Calculated properties

At the r2SCAN+rVV10 level, Ga2Se2Te (Cc, #9) shows a cv at 298 K of 0.278 J/(g K).
According to r2SCAN+U+rVV10, Br8Fe2KMn (P1, #1) has an electron band mass of 6.30 mₑ.
At the DFT-r2SCAN level, CaCuSb2 (P4/nmm, #129) shows a partial DOS of Ca 3d states at EF per eV and Ca atom of 0.26, a partial DOS of Cu 3d states at EF per eV and Cu atom of 0.16, a partial DOS of Sb 5s states at EF per eV and Sb atom of 0.022 and a partial DOS of Sb 5p states at EF per eV and Sb atom of 0.52.
At the r2SCAN shifted to the HSE06 gap level, InK2Na3O4 (Pnnm, #58) shows a long-wavelength limit of the optical refractive index n∞ of 1.69, a high-frequency dielectric constant ε∞ of 2.87, a refractive index at 589 nm of 1.74, a long-wavelength refractive-index anisotropy of 0.010, a birefringence Δn at 589 nm of 0.009 and an Abbe's number of 18.
At the DFT-PBEsol level, LaNi2Ga2 (I4/mmm) (remark: without LO-TO splitting) shows a highest Γ-point phonon frequency of 248 cm^-1.
According to DFT-r2SCAN, Ba4O12Ta2W (R3m, #160) has a square root of the c-axis mean-square displacement (MSD) of Ba at 298 K of 0.084 angstrom, an rms thermal displacement of Ba atoms normal to the c axis at 298 K of 0.081 angstrom, a square root of the c-axis mean-square displacement (MSD) of Ta at 298 K of 0.057 angstrom, an rms thermal displacement of Ta atoms normal to the c axis at 298 K of 0.059 angstrom, a square root of the c-axis mean-square displacement (MSD) of W at 298 K of 0.057 angstrom and an rms thermal displacement of W atoms normal to the c axis at 298 K of 0.065 angstrom.
According to DFT-r2SCAN, GaPO4 (Cc) has a minimum P–O interatomic distance of 1.53 angstrom and a minimum Ga–O interatomic distance of 1.82 angstrom.
At the DFT (LDA) level, TiZrSeTe3 (P3m1) shows a formation energy per atom of -0.80 eV per atom.
At the DFT-r2SCAN level, AgY2 (P-62m, #189) (under 2 GPa) shows a lattice parameter a of 7.503 angstrom, a lattice constant c of 4.923 angstrom, a mass density of 5.931 g/cm³, a mean NN distance of 2.912 angstrom, a smallest first-neighbour distance of yttrium of 2.804 angstrom and a distance from Y to its farthest first-shell neighbor of 3.945 angstrom.
At the r2SCAN+rVV10 level, Ca4SnTe5 (I4/mmm, #139) (temperature: 300 K) shows a frequency at which the normalised accumulated lattice thermal conductivity for 100 nm crystallites reaches 50% of 64 cm^-1 and a frequency at which the normalised accumulated lattice thermal conductivity for 100 nm crystallites reaches 90% of 101 cm^-1.
According to r2SCAN+U shifted to the HSE06 gap, CaFe3O5 (Cmcm, #63) has a calculated absorption onset energy minus bandgap of 0.00 eV, a photon energy at which the direct absorption coefficient reaches 10 μm⁻¹ of 2.10 eV, a direct contribution to the absorption coefficient at 589 nm of 10 per μm and a limiting efficiency of a 0.5-micrometre-thick solar cell based on the direct absorption spectrum of 19.7 %.
According to r2SCAN+U+rVV10, Cl6MnNa2Rb (P1, #1) has a Mn magnetic moment of 3.81 μ_B.
According to DFT-r2SCAN, Fe2Si2Tm (I4/mmm, #139) has an average Bader volume of Tm of 14.5 Å3, an average Bader volume of Fe of 13.1 Å3 and an average Bader volume of Si of 17.6 Å3.
According to DFT-r2SCAN, Ga2Mo2Ti (P4/mbm, #127) has a partial DOS of Ti 3d states at EF per eV and Ti atom of 0.58, a partial DOS of Mo 4d states at EF per eV and Mo atom of 0.57, a partial DOS of Ga 4s states at EF per eV and Ga atom of 0.002 and a partial DOS of Ga 4p states at EF per eV and Ga atom of 0.033.
According to r2SCAN+rVV10 with HSE06 band edges, WSeS on PtSe2 has a conduction band offset (top layer relative to the bottom layer) of 0.111 eV.
According to DFT-r2SCAN, BiMg2O6P (Pnma, #62) has a volume of 12.3 A^3/atom. When it is measured, the volume is 12.25 Å³/atom (diffraction).
According to DFT-r2SCAN, GaLuO6Te (P312, #149) has a hole effective mass mh* in the (001) plane of 8.7 mₑ and a hole effective mass along the c axis of 3.0 mₑ.
According to r2SCAN+rVV10, Pm2S2Te (P-3m1, #164) has a centre of gravity of the occupied S 3p states with respect to the top of the valence band of -2.47 eV.
At the DFT-r2SCAN level, BaGa2O6Si (C2/c, #15) (temperature: 300 K) shows a volumetric specific heat at constant volume of 2.05 MJ/(m³ K) and a cubic force at classical thermal amplitudes (% of harmonic) of 15.
At the DFT-r2SCAN level, Ca2SnZn6 (P-3m1, #164) shows a volume-specific absorption cross-section σ_abs/V of a small sphere in H₂O (400–700 nm) of 14 μm²/μm³ and a volume-specific absorption cross-section σ_abs/V of a small sphere in H₂O (700–1350 nm) of 2.8 μm²/μm³.
At the r2SCAN+rVV10 level, SnSb2Te4 (R-3m) shows an incompressibility of 33 GPa. Experiment gives SnSb2Te4 (R-3m) a bulk modulus of 31.6 GPa (300 K, high-pressure powder XRD).
At the DFT-HSE06 level, H at an interstitial site neighboring a Sn vacancy in rutile O2Sn (P42/mnm, #136) (remark: v_Sn–H_i(+1) can rearrange into a lower defect; the host may rearrange around v_Sn–H_i(+1); v_Sn–H_i can rearrange into a lower defect; v_Sn(0) can rearrange into a lower defect; the host may rearrange around v_Sn(0); v_Sn can rearrange into a lower defect) shows a binding energy Eb for Fermi level at the valence band maximum (> 0 is attractive) of 1.76 eV.
At the rev-vdW-DF2 level, CsZr3Te2 (P4/mmm) shows a volume of 27.8 A^3/atom.
At the r2SCAN+U level, Fe10O11 (P-1, #2) shows a 11 component of the elastic stiffness tensor in Voigt notation of 257 GPa, a 12 component of the elastic stiffness tensor in Voigt notation of 123 GPa, a 13 component of the elastic stiffness tensor in Voigt notation of 124 GPa, a 22 component of the elastic stiffness tensor in Voigt notation of 279 GPa, a 23 component of the elastic stiffness tensor in Voigt notation of 120 GPa and a 33 component of the elastic stiffness tensor in Voigt notation of 244 GPa.
At the DFT (LDA) level, full-Heusler AlCo2Fe ((001) in-plane biaxial strain of -3%) shows a volume of 10.6 A^3/atom.
At the DFT-HSE06 level, ordered Mg0.2Hg0.8S0.2Te0.8 (I-4m2, #119) (under 6 GPa) shows a calculated smallest direct gap of 0.787 eV.
At the DFT-r2SCAN level, sodalite-type Be3ClLi4O12P3 shows a mean net atomic charge of Li from Bader analysis of 0.91 e, a mean net atomic charge of Be from Bader analysis of 1.77 e, a mean net atomic charge of P from Bader analysis of 3.90 e, a mean net atomic charge of O from Bader analysis of -1.65 e and a mean net atomic charge of Cl from Bader analysis of -0.89 e.
According to r2SCAN with HSE06 band edges, an Al dopant on a Sn site in perovskite O3SnSr (Pnma, #62) (remark: further charges may be stable) has a number of unpaired spins in charge state +2 of 1, a number of unpaired spins in charge state 0 of 1 and a number of unpaired spins in charge state -1 of 0.00.
At the DFT-r2SCAN level, CrGe2Ti2 (P4/mbm, #127) shows a 11 component of the elastic stiffness tensor in Voigt notation of 239 GPa, a 12 component of the elastic stiffness tensor in Voigt notation of 60.9 GPa, a 13 component of the elastic stiffness tensor in Voigt notation of 77.8 GPa, a 33 component of the elastic stiffness tensor in Voigt notation of 180 GPa, a 44 component of the elastic stiffness tensor in Voigt notation of 108 GPa and a 66 component of the elastic stiffness tensor in Voigt notation of 96.9 GPa.
According to DFT-r2SCAN, KIr4O8 (I4/m) has a minimum Ir–O interatomic distance of 1.95 angstrom and a minimum K–O interatomic distance of 2.97 angstrom.
At the DFT-r2SCAN level, Ge4LaRh4Y (P4/mmm, #123) shows a principal component of the electric field gradient at the rhodium site of -2.54 ×10²¹ V/m² and an EFG asymmetry (Rh) of 0.03.
According to DFT-r2SCAN, the (102) surface of Cu4NiSi2S7 (P1) (ending in 1.5 Cu (out of Cu4NiSi2) over 7 S, from the bulk band edges) has a surface electron affinity χ of 5.19 eV.